Bismuth
Ionization energy: 703 kJ/mol

Polonium
Ionization energy: 812 kJ/mol

Astatine
Ionization energy: 899 kJ/mol

Radon
Ionization energy: 1037 kJ/mol